Q: What does r2SCAN meta-GGA give for VBeH [Cmcm]?
A: The E_hull is 17 meV atom⁻¹, the cohesive energy is 3.85 eV per atom, the D(E_F) is 0.11 per eV per atom, the γ_band is 0.78 mJ/(mol K²) and the theoretical density is 4.45 g cm⁻³.

Q: What does r2SCAN meta-GGA give for Co₂NiIr₃ [Cmmm]?
A: The E_hull is 74 meV atom⁻¹, the cohesive energy is 5.85 eV per atom, the D(E_F) is 0.91 per eV per atom, the γ_band is 12.78 mJ/(mol K²), the theoretical density is 16.57 g cm⁻³ and the formation energy with SOC is 0.050 eV per atom.

Q: What does r2SCAN meta-GGA give for Cu2PtO5 [C2/c]?
A: The E_hull is 65 meV atom⁻¹, the cohesive energy is 4.02 eV per atom, the D(E_F) is 0.22 per eV per atom, the γ_band is 4.24 mJ/(mol K²), the theoretical density is 8.15 g cm⁻³ and the formation energy with SOC is -0.572 eV per atom.

Task: estimate the r2SCAN meta-GGA result for ScMg₃Cu₈ [P3m1].
Answer: E_hull 7 meV atom⁻¹, cohesive energy 3.53 eV per atom, D(E_F) 0.58 per eV per atom, γ_band 16.6 mJ/(mol K²) and theoretical density 6.12 g cm⁻³

Task: estimate the r2SCAN meta-GGA result for HfNi3 [R-3m].
Answer: E_hull 0.0 meV atom⁻¹, cohesive energy 5.58 eV per atom, D(E_F) 0.24 per eV per atom, γ_band 2.28 mJ/(mol K²), theoretical density 11.7 g cm⁻³ and formation energy with SOC -0.504 eV per atom
Experimentally, HfNi3 (P63/mmc) has a formation enthalpy of -200 kJ/mol.

Task: estimate the r2SCAN meta-GGA result for Ti₂Ni₉Cu [P4/mmm].
Answer: E_hull 29 meV atom⁻¹, cohesive energy 4.88 eV per atom, D(E_F) 0.63 per eV per atom, γ_band 17.8 mJ/(mol K²) and theoretical density 8.52 g cm⁻³

Task: estimate the r2SCAN meta-GGA result for Rh7Bi [Fm-3m].
Answer: E_hull 91 meV atom⁻¹, cohesive energy 5.00 eV per atom, D(E_F) 1.06 per eV per atom, γ_band 20.08 mJ/(mol K²), theoretical density 13.01 g cm⁻³ and formation energy with SOC 0.075 eV per atom

Q: What does r2SCAN meta-GGA give for Co4MnSe8 [F-43m]?
A: The lattice vibrational entropy at 50 K is 36 J/(mol K), the lattice vibrational entropy at 100 K is 129 J/(mol K), the lattice vibrational entropy at 200 K is 296 J/(mol K), the lattice vibrational entropy at 298 K is 413 J/(mol K), the lattice vibrational entropy at 600 K is 632 J/(mol K) and the lattice vibrational entropy at 1000 K is 796 J/(mol K).